HSE predicts that CuO<sub>6</sub>V<sub>2</sub> in P-1 (-2.4% (001) biaxial strain, out-of-plane dimension fixed) has a largest spin moment on one atom of 0.764 μB, an energy relative to the unstrained cell of 6.754 meV/atom and a mean in-plane stress, positive in tension of -3.500 GPa. In the lab, unstrained CuO6V2 (triclinic, P-1) shows an ordered moment of 0.72 μB (for Cu, 0 K, powder neutron diffraction with NMR extrapolation). r²SCAN+rVV10 with HSE06 band edges predicts that zirconium incorporated on the thulium sublattice in InNa<sub>3</sub>Se<sub>6</sub>Tm<sub>2</sub> in C2/m (defect formation energy minimized over growth conditions) (remark: further charges may be stable) has a formation energy with Fermi level at valence band top (charge +1) of -1.45 eV. r²SCAN shifted to the HSE06 gap with spin–orbit coupling gives CuI<sub>3</sub>Tl<sub>2</sub> in Pnnm a calculated onset above band gap of 0.53 eV, an onset of direct absorption at 10 per μm of 3.05 eV, a direct absorption at 589 nm of 0.00 per μm and an efficiency of an ideal solar cell 0.5 μm thick by direct absorption of 8.7 %. r²SCAN predicts that CoMnTaTi in F-43m has a colour CIELAB (L*) of 79, a colour CIELAB (a*) of 0.00, a colour CIELAB (b*) of -2 and a colour CIELAB (C*) of 2. r²SCAN with spin–orbit coupling gives conduction electrons in ordered ZnTe<sub>0.2</sub>Se<sub>0.8</sub> in R3m (remark: The undoped crystal's own electrons and holes change the coefficient by 10 μV/K or more up to 10¹⁸ per cm³ at 900 K, and the second set's often at heavier doping and lower temperature too. Those values hang on the gap, and on giving electrons and holes the same relaxation time. r2SCAN usually makes a gap too narrow. HSE06 gives these bands a gap of 1.17 eV) a Seebeck coefficient at 600 K (doping 1e+18 per cm³) of -320 μV/K, a Seebeck coefficient at 600 K (doping 1e+19 per cm³) of -144 μV/K and a Seebeck coefficient at 600 K (doping 1e+20 per cm³) of -45 μV/K. PBE0 predicts that Cs3RbPb5Po(CO3)4F4 in R3m has a volume of 19.7 Å³ per atom. HSE predicts that AsAuS<sub>4</sub> in C2/c has a density of 4.435 g/cm³, a mean distance to the nearest neighbour of 2.214 Å, a lattice constant a of 8.999 Å, a lattice constant b of 7.578 Å, a lattice constant c of 8.898 Å and a β of the conventional cell of 99.00 °. r²SCAN+rVV10 gives In<sub>3</sub>Nd<sub>2</sub>PmTe<sub>6</sub> in C2/m a volume of 34.7 Å³ per atom.